DFT results

compound, symmetry, system, expt., method, remark, result
SrAg2SeTe, "P3m1, No. 156", -, -, HSE06, -, "calculated direct gap E_g,dir 1.206 eV"
CsCuBr3, I4/mmm, -, "CsCuBr3 (orthorhombic, face-sharing octahedral dimers, C2221): band gap 1.8 eV (powder, 300 K, diffuse reflectance UV-Vis)", r2SCAN0, doubtful, calculated bandgap 1.3 eV
LaAsO3, "P21/c, No. 14", -, -, r²SCAN, -, "density-of-states mass of conduction electrons 2.2 m0; effective density of states at the conduction band edge at 300 K 8e+19 cm⁻³; spacing of the two lowest CBs 0.06 eV; m_h* 2.4 m0; m*_DOS,h 6.9 m0; effective density of states at the valence band edge at 300 K 4.6e+20 cm⁻³"
NaBeAs, "P-6m2, No. 187", -, -, PET-OMat-S+D3(BJ) (machine-learned potential), -, lowest q = 0 optical phonon frequency ν_opt (minus sign if imaginary) 145.2 cm-1; mean phonon thermal conductivity κ_ph at a temperature of 300 K 12.13 W/(m K); basal-plane (⊥ c) lattice thermal conductivity at T = 300 K 16.70 W/(m K); lattice contribution to the c-axis thermal conductivity at 300 K 2.991 W/(m K); mean κ_lat of the monoisotopic crystal at T = 300 K 12.13 W/(m K)
Cr2Pt9Ge, "P4/mmm, No. 123", -, -, r²SCAN, -, "number of electrons in occupied 4p states per Ge atom 2.6; germanium 4p band centre (filled states only, Fermi level at zero) -5.45 eV"
Cd3Zn5S2Te6, "Cm, No. 8", "gallium dopant on a cadmium site (next to 1 S and 3 Te), substituted fraction x = 1/6", -, r²SCAN, -, ΔE_sub 1.0 eV
Cs2(UO2)2(SO4)3, "P-421m, No. 113", -, -, HSE06, -, calculated minimum vertical gap between the valence and conduction bands 4.24 eV; calculated band-gap energy (incl. SOC) 4.00 eV; calculated lowest direct energy gap with spin–orbit effects 4.00 eV
zircon-type hafnium orthosilicate, -, hydrogen in an interstitial position neighboring a vacant oxygen site, -, HSE06, -, net spin moment at charge +3 0 Bohr magnetons; net spin moment at charge -1 0 Bohr magnetons; net spin moment at charge -2 1 Bohr magnetons; net spin moment at charge -3 0 Bohr magnetons
CaAl2Si2-type BaMg2As2, "P-3m1, No. 164", electrons, -, HSE06+SOC, -, "S (600 K, doping 1e+18 cm⁻³) -609 μV K⁻¹; S (600 K, doping 1e+19 cm⁻³) -411 μV K⁻¹; S (600 K, doping 1e+20 cm⁻³) -220 μV K⁻¹; S (600 K, doping 1e+21 cm⁻³) -73 μV K⁻¹"
PbCd5Te6, "R3, No. 146", -, -, r²SCAN, -, lowest q = 0 optical phonon frequency ν_opt (minus sign if imaginary) 24.96 cm-1
AgCu2SbS4, "I-42m, No. 121", -, -, HSE06, -, calculated bandgap 0.7 eV
Ba4In6O13, Iba2, (211) surface, -, r²SCAN, -, specific surface energy 1.0 J m⁻²
Sc3ZnN(111) surface, "Pm-3m, No. 221", "N-terminated, with Sc3Zn beneath and, on the other side, Sc3Zn-terminated, with N beneath", -, r²SCAN, -, average surface energy 2.07 J m⁻²; mean direction-averaged surface stress (tensile positive) -0.2 N/m
K5CdF8, "I-4, No. 82", -, -, HSE06, -, largest unsigned sphere-projected magnetic moment among fluorine sites 0.25 Bohr magnetons
Rb2KAlAs2, Ibam, -, -, r2SCAN+rVV10, -, energy above hull (E_hull) 0.0 meV atom⁻¹; E_coh 2.74 eV/atom; density ρ 3.35 g/cm3
Yb2CdSb2, "Cmc21, No. 36", -, -, r2SCAN+SOC, "The undoped crystal's own electrons and holes change the coefficient by 10 μV/K or more up to 10²¹ per cm³ at 300 K, up to 10²¹ at 600 K and up to 10²¹ at 900 K, and the second set's often at heavier doping and lower temperature too. Those values, of which some even have their sign reversed, hang on the overlap, and on giving electrons and holes the same relaxation time. r2SCAN can close a real gap. HSE06 gives these bands no gap; The holes are so heavy that they may hop rather than move in bands, which the calculation assumes", intrinsic carrier concentration n_i at T = 300 K 4.7e+20 cm⁻³; intrinsic carrier concentration n_i at T = 600 K 9.8e+20 cm⁻³; intrinsic carrier concentration n_i at T = 900 K 1.7e+21 cm⁻³